First-principles data

Formula & Space group & System & Method & Remark & Result & measured \\
\hline
BaAg2Ge2 & #139 & - & r2SCAN & - & crystallographic density D_x 7.20 g/cm^3; energy above the lowest-energy combination of other phases 17 meV/atom; cohesive energy E_c 3.47 eV/atom; N(E_F) 0.35 per eV per atom & - \\
hcp Y & - & at 1 GPa & LDA & - & cell volume per atom 29.5 Å^3/atom & Y (P63/mmc) at ambient pressure: volume = 33.79 Å³/atom (diffraction) \\
rock-salt NbC & - & +1% biaxial strain in the (001) plane & PBE & - & calculated bandgap energy 0.00 eV & unstrained NbC (NaCl type, Fm-3m): band gap = 0 eV (a metal, no gap) \\
LiAl(CN2)2 & #12 & - & r2SCAN+rVV10 & - & crystallographic density D_x 2.45 g/cm^3; energy above the lowest-energy combination of other phases 33 meV/atom; cohesive energy E_c 5.66 eV/atom & - \\
monoclinic Ga2S3 & #9 & - & r2SCAN & - & ε_∞ 5.57 & Ga2S3 (γ, F-43m): electronic permittivity = 5.8 (298 K, infrared reflectivity) \\
ZnGeSbP & #9 & - & HSE06 & - & calculated bandgap energy 1.21 eV & - \\
AgCuF4 & #14 & - & r2SCAN & - & cell volume per atom 12.2 Å^3/atom & - \\
Si6C8N3F15 & #143 & - & r2SCAN+rVV10 & - & modulus of elasticity in shear 34 GPa; E-modulus 84 GPa & - \\
CsCl-type MgLa & - & -1% uniaxial strain along [001] & r2SCAN & - & resistivity ρ at 300 K 60.7 micro-ohm cm & - \\
TaSeS & P63mc & - & rev-vdW-DF2 & - & crystallographic density D_x 7.75 g/cm^3; energy above the lowest-energy combination of other phases 6 meV/atom; N(E_F) 0.91 per eV per atom & - \\
In2AlAs2Sb & I-4m2 & - & PET-MAD-S 1.6 (machine-learned potential) & - & wavenumber of the lowest-lying optical phonon at the Brillouin zone centre (negative if imaginary) 46.63 cm⁻¹ & - \\
BaCa4Sb4 & #64 & - & r2SCAN+rVV10 & - & magnetic moment per atom 0.00 μB/atom & - \\
Ca3Cu2Zn2P4 & #164 & - & r2SCAN & without LO-TO splitting & highest optical phonon frequency at Γ 322 cm⁻¹ & - \\
CdAuSn & P63/mmc & - & r2SCAN+rVV10 & - & ΔH_f 0.00 eV/atom & - \\
InSI & #59 & - & r2SCAN+rVV10, averaged at 300 K & - & mean hole effective mass m_h* 0.57 m0 & - \\
Mg3CrN4 & #31 & - & the RPA on formation and cohesion (on PBEsol's orbitals) & - & E_f (RPA) -0.73 eV/atom; cohesive energy E_coh from ACFDT-RPA 4.12 eV/atom & - \\
KLuS2 & #166 & - & HSE06 & - & calculated min. direct gap 4.21 eV & - \\
rhombohedral Sb2Se3 & - & - & r2SCAN+D4 & - & calculated bandgap energy 0.23 eV & Sb2Se3 (Pnma): band gap = 1.2 eV (300 K) \\
YPaSe4 & #10 & - & HSE06 & - & calculated min. direct gap 2.29 eV & - \\
AgCuCl4 & #14 & - & rev-vdW-DF2 & - & ΔH_f -0.53 eV/atom & - \\
Rb2Sr2U2O9 & #164 & - & r2SCANh & - & cell volume per atom 16.9 Å^3/atom & - \\
CaSiF6 & #148 & - & PBE & - & ΔH_f -3.48 eV/atom & CaSiF6 (tetragonal): formation enthalpy = -2824 kJ/mol (298.15 K) \\
Mg3CdTe4 & #8 & - & PBE & - & CBM effective mass 0.15 m0 & - \\
Mg2Au2Sn & #164 & - & r2SCAN, from the optical spectrum & - & free-carrier plasma frequency ω_p 5.94 eV & - \\
LiLa2FeO6 & #87 & - & PBE & - & magnetic moment per atom 0.00 μB/atom & - \\
TlPb2SbTe4 & #65 & - & r2SCAN & - & crystallographic density D_x 7.52 g/cm^3; cohesive energy E_c 2.79 eV/atom & - \\
SrAl4 & #139 & on the lattice of SrGa4 & PBEsol & - & wavenumber of the lowest-lying optical phonon at the Brillouin zone centre (negative if imaginary) 27.92 cm⁻¹ & - \\
ScMn6Ge6 & #71 & - & r2SCAN & - & max. atomic moment 2.42 Bohr magnetons; magnetic polarization J 0.82 T; unsigned degree of spin polarisation at E_F 14 %; energy gain of the FM state over the most stable alternative spin configuration 27 meV per magnetic atom & ScMn6Ge6 (P6/mmm): ordered moment = 1.94 μB (for Mn, 300 K, neutron powder diffraction) \\
CdZnS2 & #115 & at 0.5 GPa & GW (G₀W₀@PBE) & - & calculated bandgap energy 2.42 eV & - \\
hexagonal La2O3 & P-3m1 & -3.6% uniaxial strain along [0001], other dimensions held & PBEsol & - & average nearest-neighbour interatomic distance 2.407 Å; minimum first-shell distance around O 2.344 Å; longest O bond length in the first coordination shell 2.660 Å & - \\
TlBi3O4Cl2 & #38 & - & at 0 K, r2SCAN & - & largest clamped electro-optic coefficient 6.26 pm/V; maximum ratio of clamped n³r to the dielectric constant in the field direction 2.45 pm/V; constant-strain EO figure of merit n³r in the most favorable direction 71.4 pm/V & - \\
Na2SO4 & #164 & - & r2SCAN+rVV10 & without LO-TO splitting & highest optical phonon frequency at Γ 1239 cm⁻¹ & Na2SO4 (thenardite, Fddd): highest zone-centre phonon = 1154 cm⁻¹ (Raman spectroscopy) \\